Simulation summary

NaMn2AsS (P3m1) by DFT (r2SCAN) => density 3.85 g/cm³, energy above competing phases 27 meV/atom, cohesive energy 3.50 eV/atom
tetragonal Na₃Tl₄Pb intermetallic (I-42d) by DFT (r2SCAN) => density 8.11 g/cm³, energy above competing phases 44 meV/atom, cohesive energy 1.91 eV/atom, states at Fermi level 0.44 per eV per atom
hexagonal LaMgGa intermetallic (P-62m) by r2SCAN+rVV10 => density 5.09 g/cm³, energy above competing phases -45 meV/atom, cohesive energy 3.57 eV/atom, states at Fermi level 0.16 per eV per atom
tetragonal indium aluminum nitride In₂AlN₃ (I-4m2) by DFT-PBEsol => density 6.062 g/cm³, mean distance to the nearest neighbour 2.037 Å, lattice constant a 3.371 Å, lattice constant c 14.40 Å, mean distance from the N site to its 4 nearest neighbours 2.074 Å
chalcopyrite ZnSiAs₂ by DFT-PBEsol => density 4.721 g/cm³, mean distance to the nearest neighbour 2.388 Å, lattice constant a 5.596 Å, lattice constant c 10.93 Å, mean distance from the Si site to its 4 nearest neighbours 2.371 Å; vs measured: density = 4.7 g/cm³ (chalcopyrite), a = 5.61, c = 10.88 Å
orthorhombic Cs₂AgBi intermetallic (Cmcm) by r2SCAN+rVV10 => density 5.69 g/cm³, energy above competing phases -7 meV/atom, cohesive energy 2.25 eV/atom
NaZn13-type Cu₁₃La by r2SCAN+rVV10 => density 8.59 g/cm³, energy above competing phases -14 meV/atom, cohesive energy 4.21 eV/atom, states at Fermi level 0.32 per eV per atom
ZnSiO3 (R3c) by DFT-PBEsol => density 5.567 g/cm³, mean distance to the nearest neighbour 1.823 Å, lattice constant a 4.858 Å, lattice constant c 12.39 Å, mean distance from the Si site to its 6 nearest neighbours 1.809 Å; vs measured: ZnSiO3 (amorphous): density = 3.86 g/cm³ (glass)